Simulation summary

According to DFT (r2SCAN), GaIr2La2 (Immm) has a real part of the dielectric function at 633 nm of 2.7 and an optical dielectric constant (imaginary part, 633 nm) of 14.
At the DFT (r2SCAN) level, AuNi3Nb8 (C2/m) shows a mean distance between the gold site and the 12 closest atoms of 2.808 Å.
According to r2SCAN+rVV10, RhNdTe (F-43m) has a bulk modulus of 103 GPa.
According to PET-OMAD-S (machine-learned potential), low quartz (SiO2) (+6.75% shear deformation between [1-100] and [0001]) (remark: without LO-TO splitting) has a highest Γ-point phonon frequency of 1151 cm-1. In experiments on unstrained SiO2 (P3221), the highest zone-centre phonon is 1157 cm⁻¹ (1.5 K, infrared reflectivity fit).
According to r2SCAN+rVV10, GeSbP (Pm) has a cell volume per atom of 25 Å³/atom.
At the DFT (r2SCAN) level, BaCN2 (R-3c) shows a mass per unit volume of 3.68 g cm⁻³, an E_hull (compound itself excluded from the hull) of 53 meV/atom and a crystal binding energy relative to isolated atoms of 5.70 eV per atom. When BaCN2 (orthorhombic, Pn21a or Pnma) is measured, the density is 3.11 g/cm³ (single crystal, X-ray density, X-ray diffraction).
According to r2SCAN with HSE06 band edges, Cl_{O} in Zn2MgO3 (Imm2) (4d site at (0, 0.17, 0.75)) (remark: further charges may be stable) has a (1+/0) thermodynamic transition level above the valence band edge of 3.14 eV and a (1+/0) thermodynamic transition level below the conduction band edge of 0.06 eV.
At the r2SCAN with HSE06 band edges level, In vacancy in In3GaO6 (Ia-3) (in the growth that favours it most) shows a formation energy E_f of the defect with charge +3 for a Fermi level at the top of the valence band of 2.93 eV, a formation energy E_f of the defect with charge +2 for a Fermi level at the top of the valence band of 3.06 eV, a formation energy E_f of the defect with charge +1 for a Fermi level at the top of the valence band of 4.01 eV, a formation energy E_f of the defect with charge 0 for a Fermi level at the top of the valence band of 5.34 eV, a formation energy E_f of the defect with charge -2 for a Fermi level at the top of the valence band of 9.11 eV and a formation energy E_f of the defect with charge -3 for a Fermi level at the top of the valence band of 11.27 eV.
According to DFT (r2SCAN), AuCa2SrN (P4/mmm) (remark: metallic, and in good metals electrons carry most of the heat) has a Pugh's ductility index (B/G) of 1.83, a longitudinal sound velocity of 4.21 km s⁻¹, a shear sound velocity of 2.37 km s⁻¹, an average speed of sound of 2.63 km s⁻¹, a Debye temperature θD of 272 K and a glass limit of κ_lat of 0.60 W/(m K).
At the r2SCAN+rVV10 level, TlLi2SbCl6 (R-3) shows a distance to the convex hull of 50 meV/atom, a crystal binding energy relative to isolated atoms of 3.12 eV per atom, a mass per unit volume of 3.31 g cm⁻³ and a formation energy with SOC of -1.469 eV per atom.
According to DFT (r2SCAN), monoclinic MgB12C2 has an RMS atomic displacement (Mg, a axis, 298 K) of 0.071 Å, a u_rms(Mg) along b at 298 K of 0.080 Å, a Mg c-axis RMS displacement at 298 K of 0.071 Å, an RMS atomic displacement (B, a axis, 298 K) of 0.055 Å, a u_rms(B) along b at 298 K of 0.056 Å and a B c-axis RMS displacement at 298 K of 0.055 Å.
At the DFT (r2SCAN) level, ZnIrRuV (F-43m) (remark: metallic, and in good metals electrons carry most of the heat) shows a Pugh's ductility index (B/G) of 2.14, a longitudinal sound velocity of 5.81 km s⁻¹, a shear sound velocity of 3.12 km s⁻¹, an average speed of sound of 3.48 km s⁻¹, a Debye temperature θD of 437 K and a glass limit of κ_lat of 1.2 W/(m K).
At the DFT (r2SCAN) level, Ti10CSb6 (P-31m) shows a cell volume per atom of 18 Å³/atom.
According to DFT (r2SCAN), La2Ir3AuGa4 (P-4m2) has a cell volume per atom of 19 Å³/atom.
At the r2SCAN+rVV10 level, ZnBaSb2 (P4/nmm) shows a Fermi-level density of states g(EF) in the presence of SOC of 0.15 per eV per atom.
At the r2SCAN+rVV10 level, C10H11ClN2O2S (P-1) shows a N 2p orbital occupancy per atom of 3.7, an occupied N 2p band center relative to the valence band maximum of -6.44 eV, a S 3p orbital occupancy per atom of 4.4, an occupied S 3p band center relative to the valence band maximum of -1.40 eV, a Cl 3p orbital occupancy per atom of 5.1 and an occupied Cl 3p band center relative to the valence band maximum of -3.46 eV.
At the r2SCAN + spin-orbit coupling level, holes in SrYCuTe2Se (Cmcm) (remark: The undoped crystal's own electrons and holes change the coefficient by 10 μV/K or more up to 10¹⁸ per cm³ at 900 K, and the second set's often at heavier doping and lower temperature too. Those values hang on the gap, and on giving electrons and holes the same relaxation time. r2SCAN usually makes a gap too narrow. HSE06 gives these bands a gap of 1.10 eV) shows a (S²σ/τ)_max at T = 300 K of 4.7 ×10¹⁰ W/(m K² s), a (S²σ/τ)_max at T = 600 K of 13 ×10¹⁰ W/(m K² s) and a (S²σ/τ)_max at T = 900 K of 23 ×10¹⁰ W/(m K² s).
At the r2SCAN with HSE06 band edges level, Cl on O's site in NaVO2F2 (P21) (site 2a at 0.22 0.04 0.56, in the growth that favours it most) (remark: further charges may be stable) shows a formation energy E_f of the defect with charge +1 for a Fermi level at the top of the valence band of -1.74 eV and a formation energy E_f of the defect with charge 0 for a Fermi level at the top of the valence band of 0.81 eV.
At the DFT (r2SCAN) level, InRu4Y5 (P4/mmm) shows a bare Drude plasma energy of 5.43 eV, a smallest eigenvalue of the unscreened plasma frequency tensor of 4.54 eV, a lowest plasmon energy of 11.65 eV, a negative of the ratio of the real to the imaginary part of the permittivity at 633 nm of 0.14, an αs (opaque sample) of 43 % and a luminous transmittance of a 10 nm thick film of 36 %.
At the DFT (r2SCAN) level, SnPd4Ba2Ge3 (P-4m2) shows a Fermi-level density of states g(EF) in the presence of SOC of 0.54 per eV per atom.
According to r2SCAN+rVV10 shifted to the HSE06 gap, InZnAgSe3 (Cm) has a RI at 589 nm (along b) of 2.69, an index of refraction for 589 nm light polarized perpendicular to the bc-plane of 2.89 and a refractive index nc at 589 nm of 2.93.
At the DFT (r2SCAN) level, the (101) surface of LiCdZnInTe4 (I-4) shows a surface energy γ of 0.4 J/m².
According to WC, Pd3Pt3Sc2 (Pmmm) (remark: doubtful: it includes the strain energy of another functional's geometry) has a formation energy from the elements of -1.0 eV per atom.
According to DFT (r2SCAN), PtCuLa2O6 (C2/m) has a distance to the convex hull of 15 meV/atom, a crystal binding energy relative to isolated atoms of 5.70 eV per atom, a mass per unit volume of 8.33 g cm⁻³ and a formation energy with SOC of -2.262 eV per atom.
At the r2SCAN shifted to the HSE06 gap + spin-orbit coupling level, Bi2MgTe4 (R-3m) shows a long-wavelength index of refraction of 4.49, an optical dielectric constant of 20.2, a real part of the complex refractive index at 589 nm of 5.20, an optical birefringence (λ → ∞) of 0.492, a Δn at 589 nm of 0.869 and a direct absorption edge (α = 1 μm⁻¹) of 0.46 eV.
According to hybrid DFT (HSE06), Cs2SbBr5 (I4mm) has a calculated lowest direct bandgap of 3.66 eV, a calculated band gap including spin-orbit coupling of 3.23 eV and a calculated smallest same-k valence-to-conduction gap with SOC of 3.58 eV.
According to r2SCAN+rVV10, Bi3Te2S2 (C2/m) has a calculated band gap including spin-orbit coupling of 0.00 eV.
At the DFT (r2SCAN) level, a (010)-oriented surface of BiLiCs2O3 (Pnma) shows a surface energy γ of 0.2 J/m².
At the r2SCAN+rVV10 shifted to the HSE06 gap level, Na5I4Br (I4/mmm) shows a long-wavelength index of refraction of 1.82, an optical dielectric constant of 3.31, a real part of the complex refractive index at 589 nm of 1.86, an optical birefringence (λ → ∞) of 0.001, a Δn at 589 nm of 0.002 and an Abbe number Vd of 27.
At the DFT (r2SCAN) level, MoYN3 (C2/c) shows a K0 of 44 GPa.
At the r2SCAN+rVV10 level, the dysprosium (10-10)/germanium selenide (100) interface, lattice match 3 shows a smallest cross-interface atomic separation of 2.72 Å and an interface dipole barrier of -0.355 eV.
According to r2SCAN+rVV10, the copper (111)/V3B4 (001) interface has a work of interfacial separation of 3.70 J/m², a smallest cross-interface atomic separation of 2.38 Å and a work function of the film minus that of the substrate of 0.91 eV.